Formula, Space group, experimental value, Functional, Remark, Result
tetragonal LiPd2Al, I4/mmm, -, DFT-PBEsol, -, resistivity at 300 K of a square wire 8 nm wide 10.2 μΩ cm
beta-Mg2Si, -, highest zone-centre phonon 267 cm⁻¹ (at 300 K), PET-OMAD-S (machine-learned potential), without LO-TO splitting, highest zone-center phonon 279 cm⁻¹